First-principles data

Formula  Symmetry  System  Method  Remark  Result  lab value
NaAgNpBr6  P-31c  -  r²SCAN+U  -  energy above hull 2 meV/atom; density 4.98 g/cm³  -
monoclinic BaCoN3  C2/m  (11-1) surface plane, outermost layer N, subsurface N and N  DFT-r2SCAN  -  surface energy 0.29 J/m²  -
brownmillerite Ba2In2O5  -  -  G0W0 with spin-orbit coupling  -  calculated band gap 2.59 eV  optical gap = 2.94 eV (at an unstated temperature, by diffuse reflectance spectroscopy, on a polycrystal)
monoclinic O17P6Sr2  P2_1  -  DFT-r2SCAN  -  mean Bader charge (Sr) 1.74 e; mean Bader charge (P) 3.87 e; mean Bader charge (O) -1.57 e  -
cubic Ca2InO6W  Fm-3m  at 2 GPa  DFT-PBEsol  -  volume 12.8 Å³ per atom  -
SrV10O15  Cmce  -  GAM  doubtful: the cell isn't fully relaxed  volume 10.9 Å³ per atom  volume = 10.29 Å³/atom (diffraction)
orthorhombic CaIn2Pt  Cmcm  -  DFT-r2SCAN  -  elastic constant (C44) 35.7 GPa; elastic constant (C55) 59.2 GPa; elastic constant (C66) 28.9 GPa  -
TbRuB2  Pnma  -  DFT-r2SCAN  -  elastic constant (C44) 134 GPa; elastic constant (C55) 118 GPa; elastic constant (C66) 95.5 GPa  -
cubic O6Ra2TeZn  Fm-3m  -  HISS  -  volume 13.9 Å³ per atom  -
C2/m Pt3Si(10-1) on F-43m ZnSe(110)  -  -  r²SCAN+rVV10  -  shortest distance across 2.32 Å; interface dipole 0.30 eV  -
MgY2Cd  P4mm  -  PET-OMat-S (machine-learned potential)  -  lowest optical phonon at the zone centre (negative if imaginary) 81.61 cm⁻¹  -
Ga4GeS4  Pa-3  -  DFT-r2SCAN  -  mean Bader charge (Ga) 1.00 e; mean Bader charge (Ge) -0.29 e; mean Bader charge (S) -0.93 e  -
Ba4P2ClBr  P2/m  -  DFT-PBEsol  -  formation energy -1.68 eV per atom  -
orthorhombic As4Fe  C222_1  nitrogen dopant on an arsenic site, 8c site (0.22, 0.48, 0.7)  r²SCAN with HSE06 band edges  -  transition level above valence band (+1/0) 0.73 eV; transition level below conduction band (+1/0) 0.77 eV; transition level above valence band (0/-1) 1.07 eV; transition level below conduction band (0/-1) 0.42 eV  -
hexagonal AgDy3GeS7  P6_3  missing germanium atom, in the growth limit that most favours this defect  r²SCAN with HSE06 band edges  further charges may be stable  formation energy with Fermi level at valence band top (charge +2) 0.45 eV; formation energy with Fermi level at valence band top (charge +1) 1.61 eV; formation energy with Fermi level at valence band top (charge 0) 2.68 eV; formation energy with Fermi level at valence band top (charge -1) 4.38 eV; formation energy with Fermi level at valence band top (charge -2) 5.33 eV; formation energy with Fermi level at valence band top (charge -4) 8.70 eV  -
tetragonal Ag2KPS4  I-42m  -  vdW-DF3-opt2  -  volume 22.1 Å³ per atom  volume = 22.56 Å³/atom (diffraction)